Computed values

Task: estimate the PBEsol+DMFT result for Sc4RuIr3 (I4/mmm).
Answer: electronic specific-heat coefficient γ 5.816 mJ/(mol K²)

Task: estimate the r²SCAN+rVV10 result for Cd2Ge2As3P (C2).
Answer: Cv (T = 50 K) 64.8 J/(mol K), Cv (T = 100 K) 121.6 J/(mol K), Cv (T = 200 K) 170.4 J/(mol K), Cv (T = 298 K) 185.6 J/(mol K), Cv (T = 600 K) 196.0 J/(mol K) and Cv (T = 1000 K) 198.4 J/(mol K)

Q: What does PBEsol+DMFT give for IrRh5Al8 (P2/m)?
A: The electronic specific-heat coefficient γ is 17.68 mJ/(mol K²).

Task: estimate the r²SCAN result for HfTi4Ru5 (P4/mmm).
Answer: convex hull distance ΔE_hull 20 meV atom⁻¹, cohesive energy (E_coh) 6.48 eV/atom, N(EF) 0.22 per eV per atom, band-structure Sommerfeld coefficient γ_band 5.2 mJ/(mol K²), D_calc 9.75 g/cc and formation energy per atom including spin-orbit coupling -0.825 eV/atom

Task: estimate the r²SCAN result for amorphous Zr62N38 (remark: a learned potential made the glass; some cells are partly ordered).
Answer: N(EF) 0.49 per eV per atom and γ_band 1.4 ×10⁻⁴ k_B/K per atom

Q: What does r²SCAN+rVV10 give for IrNb3S8 (C2/m)?
A: The convex hull distance ΔE_hull is 101 meV atom⁻¹, the cohesive energy (E_coh) is 5.34 eV/atom, the N(EF) is 0.26 per eV per atom, the band-structure Sommerfeld coefficient γ_band is 7.4 mJ/(mol K²), the D_calc is 5.23 g/cc and the formation energy per atom including spin-orbit coupling is -0.966 eV/atom.

Measurements on TiNi (phase not stated) find a heat capacity of 49 J/(mol K).
Task: estimate the a learned potential, quasi-harmonic to first order, at constant pressure, without any electrons' part, on a structure that the potential relaxed and DFT didn't result for TiNi (Fd-3m).
Answer: Cp at 300 K (MLIP) 46.6 J/(mol K)

When SrF2 (Fm-3m) is measured, the standard entropy is 82.13 J/(mol K) (298 K).
Task: estimate the r²SCAN result for fluorite-type SrF2.
Answer: phonon entropy at 50 K 4.8 J/(mol K), phonon entropy at 100 K 21.0 J/(mol K), phonon entropy at 200 K 55.5 J/(mol K), phonon entropy at 298 K 81.3 J/(mol K), phonon entropy at 600 K 130.8 J/(mol K) and phonon entropy at 1000 K 168.6 J/(mol K)

Task: estimate the r²SCAN result for YZr3C2S2 (P3m1).
Answer: convex hull distance ΔE_hull 82 meV atom⁻¹, cohesive energy (E_coh) 6.81 eV/atom, N(EF) 0.37 per eV per atom, band-structure Sommerfeld coefficient γ_band 6.96 mJ/(mol K²) and D_calc 5.74 g/cc

Q: What does PBEsol+DMFT give for LaRu2GeP (I4mm) (-1% biaxial strain in the (001) plane)?
A: The electronic specific-heat coefficient γ is 5.525 mJ/(mol K²).

Q: What does r²SCAN give for Mg8Rh2Ga (C2/m)?
A: The convex hull distance ΔE_hull is 49 meV atom⁻¹, the cohesive energy (E_coh) is 2.78 eV/atom, the N(EF) is 0.29 per eV per atom, the band-structure Sommerfeld coefficient γ_band is 7.6 mJ/(mol K²) and the D_calc is 3.87 g/cc.

Task: estimate the r²SCAN, quasi-harmonic to first order, at constant pressure, with the electrons' part, if any result for L12 CrNi3.
Answer: r2SCAN isobaric heat capacity at 300 K 96.4 J/(mol K)

Task: estimate the r²SCAN result for YAu8Zn4 (I4/mmm).
Answer: convex hull distance ΔE_hull 1 meV atom⁻¹, cohesive energy (E_coh) 3.26 eV/atom, N(EF) 0.32 per eV per atom, band-structure Sommerfeld coefficient γ_band 9.6 mJ/(mol K²), D_calc 14.17 g/cc and formation energy per atom including spin-orbit coupling -0.388 eV/atom

Q: What does r²SCAN give for Cd2Ru(CN)6 (P-31m)?
A: The Cv (T = 50 K) is 60 J/(mol K), the Cv (T = 100 K) is 128 J/(mol K), the Cv (T = 200 K) is 218 J/(mol K), the Cv (T = 298 K) is 264 J/(mol K), the Cv (T = 600 K) is 315 J/(mol K) and the Cv (T = 1000 K) is 342 J/(mol K).

Task: estimate the r²SCAN result for U2N2Po (I4/mmm).
Answer: convex hull distance ΔE_hull 0.0 meV atom⁻¹, cohesive energy (E_coh) 6.10 eV/atom, N(EF) 0.68 per eV per atom, band-structure Sommerfeld coefficient γ_band 8.05 mJ/(mol K²), D_calc 11.72 g/cc and formation energy per atom including spin-orbit coupling -1.571 eV/atom

Task: estimate the PBEsol+DMFT result for YCo2Ge2 (I4/mmm).
Answer: electronic specific-heat coefficient γ 9.685 mJ/(mol K²)

Measurements on MgSO4 (Cmcm) find a linear thermal expansion coefficient of 12.5 10⁻⁶/K (300 K, neutron powder diffraction). Measurements on MgSO4 (orthorhombic) find a standard entropy of 91.6 J/(mol K) (298 K). Measurements on MgSO4 (phase not stated) find a heat capacity of 96.2 J/(mol K) (298 K).
Task: estimate the PET-OMAD-S (machine-learned potential) result for alpha-MgSO4.
Answer: lowest optical phonon frequency at Γ (imaginary shown as negative) 150.0 cm-1, αV/3 (300 K) 13.52 10⁻⁶/K, thermodynamic Grüneisen parameter γth at 300 K 1.090, isobaric heat capacity at 300 K 97.86 J/(mol K) and standard entropy at 298.15 K 90.36 J/(mol K)

Q: What does PBEsol+DMFT give for VSiW (I4mm)?
A: The electronic specific-heat coefficient γ is 6.957 mJ/(mol K²).

Task: estimate the r²SCAN result for Ti4Pd2Pt3 (C2/m).
Answer: convex hull distance ΔE_hull 54 meV atom⁻¹, cohesive energy (E_coh) 5.72 eV/atom, N(EF) 0.61 per eV per atom, band-structure Sommerfeld coefficient γ_band 13.05 mJ/(mol K²), D_calc 11.82 g/cc and formation energy per atom including spin-orbit coupling -0.826 eV/atom

Task: estimate the r²SCAN result for a-Fe73Co16B11 (remark: a learned potential made the glass).
Answer: vibrational entropy at 300 K 3.24 k_B per atom and zero point energy EZP 43.5 meV atom⁻¹

Task: estimate the r²SCAN result for alpha-Cu(NO3)2.
Answer: Cv (T = 50 K) 37.8 J/(mol K), Cv (T = 100 K) 75.6 J/(mol K), Cv (T = 200 K) 113.4 J/(mol K), Cv (T = 298 K) 137.7 J/(mol K), Cv (T = 600 K) 184.5 J/(mol K) and Cv (T = 1000 K) 206.1 J/(mol K)

Task: estimate the r²SCAN result for Sr2CaWO6 (P21/c).
Answer: Cv (T = 50 K) 41 J/(mol K), Cv (T = 100 K) 97 J/(mol K), Cv (T = 200 K) 166 J/(mol K), Cv (T = 298 K) 200 J/(mol K), Cv (T = 600 K) 234 J/(mol K) and Cv (T = 1000 K) 244 J/(mol K)

Q: What does r²SCAN+rVV10 give for AsP (C2/m)?
A: The convex hull distance ΔE_hull is 56 meV atom⁻¹, the cohesive energy (E_coh) is 3.25 eV/atom, the N(EF) is 0.06 per eV per atom, the band-structure Sommerfeld coefficient γ_band is 0.26 mJ/(mol K²) and the D_calc is 3.74 g/cc.

Task: estimate the r²SCAN+U+rVV10 result for ZnCr2F12 (P-1).
Answer: Cv (T = 50 K) 64 J/(mol K), Cv (T = 100 K) 144 J/(mol K), Cv (T = 200 K) 246 J/(mol K), Cv (T = 298 K) 297 J/(mol K), Cv (T = 600 K) 350 J/(mol K) and Cv (T = 1000 K) 364 J/(mol K)

Task: estimate the PBEsol, harmonic result for RaZn7Sc16O32 (P-43m).
Answer: PBEsol first phonon gap edge ratio (upper/lower, 1 if gapless) 1, PBEsol zero-point energy 63.4 meV atom⁻¹ and vibrational contribution to the entropy at T = 298 K from DFT-PBEsol 1053 J/(mol K)

Q: What does r²SCAN give for Fe2Ga (Pnma)?
A: The convex hull distance ΔE_hull is 26 meV atom⁻¹, the cohesive energy (E_coh) is 4.15 eV/atom, the N(EF) is 0.41 per eV per atom, the band-structure Sommerfeld coefficient γ_band is 2.88 mJ/(mol K²) and the D_calc is 8.08 g/cc.

Q: What does r²SCAN give for La2Au3Zn6 (P-62m)?
A: The convex hull distance ΔE_hull is 51 meV atom⁻¹, the cohesive energy (E_coh) is 2.94 eV/atom, the N(EF) is 0.45 per eV per atom, the band-structure Sommerfeld coefficient γ_band is 11.7 mJ/(mol K²), the D_calc is 9.49 g/cc and the formation energy per atom including spin-orbit coupling is -0.504 eV/atom.

Q: What does PBEsol+DMFT give for Co4Rh (I4/m)?
A: The electronic specific-heat coefficient γ is 65.70 mJ/(mol K²).

Task: estimate the r²SCAN result for La6MgCo2 (Immm).
Answer: convex hull distance ΔE_hull 31 meV atom⁻¹, cohesive energy (E_coh) 3.90 eV/atom, N(EF) 1.14 per eV per atom, band-structure Sommerfeld coefficient γ_band 24.30 mJ/(mol K²) and D_calc 6.11 g/cc

Task: estimate the PBEsol+DMFT result for the (10-10) surface of HfZr2Co3 (P-3m1) (7.7 Å film).
Answer: electronic specific-heat coefficient γ 16.686 mJ/(mol K²)

Q: What does PET-MAD, harmonic, at constant volume, on a structure that the potential relaxed and DFT didn't give for W2CuSn (P3)?
A: The harmonic heat capacity at 298 K by a learned potential is 95.6 J/(mol K).

Q: What does PBEsol+DMFT give for TaTiCo2 (P4/mmm) (1 + 1 superlattice)?
A: The electronic specific-heat coefficient γ is 23.772 mJ/(mol K²).